| crystal | space group | functional | result | experiment |
|---|---|---|---|---|
| Zn₄AuCa₂Ge₃ | P4̄m2, No. 115 | r2SCAN | energy above the ground-state hull 26 meV per atom; cohesive energy 2.94 eV atom⁻¹; electronic DOS g(E_F) 0.23 per eV per atom; bare electronic specific heat coefficient γ 5.5 mJ/(mol K²); D_calc 6.62 g cm⁻³; formation energy with SOC -0.430 eV atom⁻¹ | - |
| SnPd₇Si₂ | I4/mmm, No. 139 | r2SCAN | energy above the ground-state hull 17 meV per atom; cohesive energy 4.75 eV atom⁻¹; electronic DOS g(E_F) 0.30 per eV per atom; bare electronic specific heat coefficient γ 7.0 mJ/(mol K²); D_calc 9.82 g cm⁻³; formation energy with SOC -0.610 eV atom⁻¹ | - |
| Ca2LaCu2Ge2 | R-3m | r2SCAN+rVV10 | energy above the ground-state hull 70 meV per atom; cohesive energy 4.14 eV atom⁻¹; electronic DOS g(E_F) 0.61 per eV per atom; bare electronic specific heat coefficient γ 10.01 mJ/(mol K²); D_calc 4.62 g cm⁻³ | - |
| Au₆Sc₂Y | C2/m, No. 12 | r2SCAN | energy above the ground-state hull 96 meV per atom; cohesive energy 4.43 eV atom⁻¹; electronic DOS g(E_F) 0.44 per eV per atom; bare electronic specific heat coefficient γ 9.27 mJ/(mol K²); D_calc 12.98 g cm⁻³; formation energy with SOC -0.808 eV atom⁻¹ | - |
| MnIrSe4 | P2/m | r2SCAN+rVV10 | energy above the ground-state hull 55 meV per atom; cohesive energy 4.14 eV atom⁻¹; electronic DOS g(E_F) 0.39 per eV per atom; bare electronic specific heat coefficient γ 5.52 mJ/(mol K²); D_calc 7.73 g cm⁻³; formation energy with SOC -0.499 eV atom⁻¹ | - |
| Zn₇La₄Ge₆ | C2/m, No. 12 | r2SCAN | energy above the ground-state hull 61 meV per atom; cohesive energy 3.46 eV atom⁻¹; electronic DOS g(E_F) 0.35 per eV per atom; bare electronic specific heat coefficient γ 14.1 mJ/(mol K²); D_calc 6.75 g cm⁻³ | - |
| Cu₆Hf₂Mg | P6/mmm, No. 191 | r2SCAN | energy above the ground-state hull 103 meV per atom; cohesive energy 4.26 eV atom⁻¹; electronic DOS g(E_F) 0.57 per eV per atom; bare electronic specific heat coefficient γ 12.06 mJ/(mol K²); D_calc 9.54 g cm⁻³; formation energy with SOC -0.060 eV atom⁻¹ | - |
| Ga₂CrTa₃C₂ | P3m1, No. 156 | r2SCAN | energy above the ground-state hull 65 meV per atom; cohesive energy 6.48 eV atom⁻¹; electronic DOS g(E_F) 0.36 per eV per atom; bare electronic specific heat coefficient γ 6.72 mJ/(mol K²); D_calc 11.49 g cm⁻³; formation energy with SOC -0.449 eV atom⁻¹ | - |
| Au₃Rh₃Sc₂ | Pmmm, No. 47 | r2SCAN | energy above the ground-state hull 0.0 meV per atom; cohesive energy 5.04 eV atom⁻¹; electronic DOS g(E_F) 0.84 per eV per atom; bare electronic specific heat coefficient γ 15.84 mJ/(mol K²); D_calc 12.76 g cm⁻³; formation energy with SOC -0.725 eV atom⁻¹ | - |
| Pd3AgGa2 | P4/mmm | r2SCAN | energy above the ground-state hull 49 meV per atom; cohesive energy 3.97 eV atom⁻¹; electronic DOS g(E_F) 0.29 per eV per atom; bare electronic specific heat coefficient γ 4.14 mJ/(mol K²); D_calc 10.46 g cm⁻³ | - |
| Mn2Si | Immm | r2SCAN | energy above the ground-state hull 128 meV per atom; cohesive energy 3.93 eV atom⁻¹; electronic DOS g(E_F) 0.49 per eV per atom; bare electronic specific heat coefficient γ 3.45 mJ/(mol K²); D_calc 6.02 g cm⁻³ | Mn2Si (phase not stated): density 6.2 g/cm³ (288 K) |
| FeB4 | Immm | r2SCAN | energy above the ground-state hull 40 meV per atom; cohesive energy 5.95 eV atom⁻¹; electronic DOS g(E_F) 0.15 per eV per atom; bare electronic specific heat coefficient γ 1.80 mJ/(mol K²); D_calc 4.56 g cm⁻³ | FeB4 (Pnnm): Sommerfeld coefficient 10.2 mJ/(mol K²) (from the specific heat) |
| BaRu2P2 | I4/mmm | r2SCAN | energy above the ground-state hull 0.0 meV per atom; cohesive energy 5.36 eV atom⁻¹; electronic DOS g(E_F) 0.32 per eV per atom; bare electronic specific heat coefficient γ 3.80 mJ/(mol K²); D_calc 6.69 g cm⁻³ | - |
| MnMoNbTi | F4̄3m, No. 216 | r2SCAN | energy above the ground-state hull 72 meV per atom; cohesive energy 5.05 eV atom⁻¹; electronic DOS g(E_F) 1.06 per eV per atom; bare electronic specific heat coefficient γ 9.96 mJ/(mol K²); D_calc 7.73 g cm⁻³ | - |
| Ag₂CuPd₆ | Fmmm, No. 69 | r2SCAN | energy above the ground-state hull 30 meV per atom; cohesive energy 3.84 eV atom⁻¹; electronic DOS g(E_F) 0.76 per eV per atom; bare electronic specific heat coefficient γ 16.11 mJ/(mol K²); D_calc 11.25 g cm⁻³ | - |
| Fe4Ni15Al | P4/mmm | r2SCAN | energy above the ground-state hull 0.0 meV per atom; cohesive energy 4.79 eV atom⁻¹; electronic DOS g(E_F) 0.54 per eV per atom; bare electronic specific heat coefficient γ 25.4 mJ/(mol K²); D_calc 8.63 g cm⁻³ | - |
| FeK₄Se₄ | P4₂/nmc, No. 137 | r2SCAN+rVV10 | energy above the ground-state hull 65 meV per atom; cohesive energy 3.22 eV atom⁻¹; electronic DOS g(E_F) 0.40 per eV per atom; bare electronic specific heat coefficient γ 8.55 mJ/(mol K²); D_calc 3.10 g cm⁻³ | - |
| Ga₄IrRu₃ | Pmmm, No. 47 | r2SCAN | energy above the ground-state hull 12 meV per atom; cohesive energy 5.05 eV atom⁻¹; electronic DOS g(E_F) 0.69 per eV per atom; bare electronic specific heat coefficient γ 12.96 mJ/(mol K²); D_calc 11.87 g cm⁻³; formation energy with SOC -0.376 eV atom⁻¹ | - |
| Ga₄CuIrSc₂ | Amm2, No. 38 | r2SCAN | energy above the ground-state hull 2 meV per atom; cohesive energy 4.49 eV atom⁻¹; electronic DOS g(E_F) 0.36 per eV per atom; bare electronic specific heat coefficient γ 6.72 mJ/(mol K²); D_calc 7.98 g cm⁻³; formation energy with SOC -0.680 eV atom⁻¹ | - |
| Th₆Si₂PTe₃ | C2/m, No. 12 | r2SCAN+rVV10 | energy above the ground-state hull 1 meV per atom; cohesive energy 6.16 eV atom⁻¹; electronic DOS g(E_F) 0.56 per eV per atom; bare electronic specific heat coefficient γ 15.7 mJ/(mol K²); D_calc 8.85 g cm⁻³; formation energy with SOC -1.259 eV atom⁻¹ | - |
| PdThLiGe₂ | I4̄m2, No. 119 | r2SCAN | energy above the ground-state hull 0.0 meV per atom; cohesive energy 4.68 eV atom⁻¹; electronic DOS g(E_F) 0.25 per eV per atom; bare electronic specific heat coefficient γ 2.95 mJ/(mol K²); D_calc 8.75 g cm⁻³; formation energy with SOC -0.808 eV atom⁻¹ | - |
| Zn₂CoLa | R3m, No. 160 | r2SCAN | energy above the ground-state hull 159 meV per atom; cohesive energy 3.04 eV atom⁻¹; electronic DOS g(E_F) 0.62 per eV per atom; bare electronic specific heat coefficient γ 5.84 mJ/(mol K²); D_calc 6.87 g cm⁻³ | - |
| Hf₄N₃ | C2/m, No. 12 | r2SCAN | energy above the ground-state hull 63 meV per atom; cohesive energy 7.32 eV atom⁻¹; electronic DOS g(E_F) 0.38 per eV per atom; bare electronic specific heat coefficient γ 6.23 mJ/(mol K²); D_calc 13.54 g cm⁻³; formation energy with SOC -1.634 eV atom⁻¹ | - |
| Co₄TaSc | F4̄3m, No. 216 | r2SCAN | energy above the ground-state hull 70 meV per atom; cohesive energy 5.29 eV atom⁻¹; electronic DOS g(E_F) 0.60 per eV per atom; bare electronic specific heat coefficient γ 8.46 mJ/(mol K²); D_calc 9.75 g cm⁻³; formation energy with SOC -0.139 eV atom⁻¹ | - |